Task: estimate the r²SCAN+rVV10 result for LiAsBr4 (space group C2/c).
Answer: in-plane me* 1.8 m₀, conduction-band density-of-states effective mass 4.1 m₀, conduction band effective density of states Nc at 300 K 2.1e+20 cm^-3, spacing of the two lowest CBs 0.03 eV, hole effective mass mp* 1.4 m₀ and hole eff. mass (in-plane) 1.7 m₀

Q: What does r²SCAN+U give for CuHgCoF₆ (space group C2/c, no. 15)?
A: The magnetization M is 0.00 Bohr magnetons per atom.

Task: estimate the r²SCAN with HSE06 band edges result for the Mg_{In} defect in double perovskite Sr₂InTaO₆ (Δμ at the growth limit of lowest defect ΔHf).
Answer: E_f(q = -1, EF = E_VBM) 2.12 eV

Q: What does r²SCAN+D3(BJ) give for 1T-SiTe₂ (uniaxial ε_[11̄00] = +2.4%, ε⊥ = 0)?
A: The DOS within ~0.2 eV of EF is 0.413 states/eV per atom, the average Fermi velocity is 4.636 10⁵ m/s, the strain energy is 4.268 meV per atom and the σ_uniaxial (tensile > 0) is 1.999 GPa.

Task: estimate the r2SCAN result for RuO₂F₂ (space group P4₁2₁2, no. 92).
Answer: CIELAB lightness L* 64, a* 0.00, b* value -3 and C* 3

Q: What does WC give for MnBi2O6 (space group P-31m) (on the lattice of MgBi2O6)?
A: The magnetization M is 0.31 Bohr magnetons per atom.

Task: estimate the evGW@r²SCAN result for Ca₂CdPBi (space group Cmc2₁, no. 36) (ε_[100] = -1.5%, uniaxial).
Answer: computed band gap 1.10 eV

Q: What does r2SCAN give for NiPd₃S₄ (space group P4₂/m, no. 84) (at 300 kelvin)?
A: The median MFP of heat-carrying phonons is 150 nm, the median speed of heat-carrying phonons is 2.6 km/s and the median heat-carrier lifetime is 55 ps.

Q: What does r²SCANh+SOC give for LuAs₂O₄Cl (space group P4/mmm, no. 123)?
A: The computed minimum vertical band gap is 2.306 eV.

Q: What does r²SCAN+U give for KNiRhF6 (space group Imma)?
A: The conduction-band density-of-states effective mass is 8.4 m₀, the conduction band effective density of states Nc at 300 K is 6.1e+20 cm^-3, the separation between the lowest conduction band and the next one of the same spin is 0.69 eV, the hole effective mass mp* is 6.2 m₀, the mdh* is 10 m₀ and the effective DOS Nv (T = 300 K) is 8.5e+20 cm^-3.

Task: estimate the r2SCAN result for monoclinic Y₂MoO₆.
Answer: mean net atomic charge of Y from Bader analysis 2.28 e, mean net atomic charge of Mo from Bader analysis 2.81 e and mean net atomic charge of O from Bader analysis -1.23 e

Q: What does HSE06 give for SrLaAsS (space group R3m, no. 160)?
A: The computed band gap is 1.26 eV.

Q: What does HSEsol give for the Ir_{La}× defect (site 3 of 3) in La₇Ir₃ (space group P6₃mc, no. 186) (40 atoms/cell)?
A: The DOS within ~0.4 eV of EF is 0.795 states/eV per atom.

Q: What does r²SCAN+rVV10 give for AgGaP₂Se₆ (space group P3̄1c, no. 163)?
A: The V/N is 23.6 Å^3/atom.
Experimentally, it has a volume of 23.44 Å³/atom (diffraction).

Q: What does r²SCAN+rVV10 with HSE06 band edges give for P-31m CaSb2O6(10-12) on I-42d ZnGeP2(100)?
A: The valence band offset Ev(CaSb₂O₆) − Ev(ZnGeP₂) is -3.85 eV and the conduction band offset Ec(CaSb₂O₆) − Ec(ZnGeP₂) is -0.91 eV.

Task: estimate the r²SCAN0+SOC result for Cd₄MgZnSe₅Te (space group Cm, no. 8).
Answer: computed band gap 2.46 eV

Q: What does r2SCAN give for V₃Sn (space group Cmcm, no. 63)?
A: The V/N is 15.7 Å^3/atom.
Measurements on V3Sn (Pm-3n) find a volume of 15.23 Å³/atom (diffraction).

Q: What does PBEsol give for L12 PtPd₃ (under biaxial strain of -1% in the (001) plane)?
A: The frequency of the lowest Γ-point optical mode (negative values denote imaginary frequencies) is 137.2 cm^-1.

Q: What does r²SCAN + SOC give for CsBe₂H₅ (space group P4₁32, no. 213)?
A: The r²SCAN energy gap with spin-orbit interaction is 5.65 eV.

Task: estimate the r2SCAN result for Sc₂ZrAgO (space group P4/mmm, no. 123).
Answer: C11 218 GPa, C12 73.5 GPa, C13 66.1 GPa, C33 267 GPa, C44 72.2 GPa and C66 85.5 GPa

Task: estimate the r2SCAN result for Rb₂PdC₂ (space group P3̄m1, no. 164).
Answer: V/N 26.5 Å^3/atom
As measured, it has a volume of 26.30 Å³/atom (diffraction).

Task: estimate the PET-OMAD-S (machine-learned potential) result for Hg₆SSe₂Te₃ (space group P3m1, no. 156).
Answer: ΔEf -0.14 eV atom⁻¹

Task: estimate the ADP (force field) result for hcp Ni (space group P6₃/mmc, no. 194) (applied [11̄00]–[112̄0] shear of +1.5%).
Answer: frequency of the lowest Γ-point optical mode (negative values denote imaginary frequencies) 139.5 cm^-1

Task: estimate the r2SCAN result for Fe5Ga (space group C2/m).
Answer: local magnetic moment on Ga -0.12 μ_B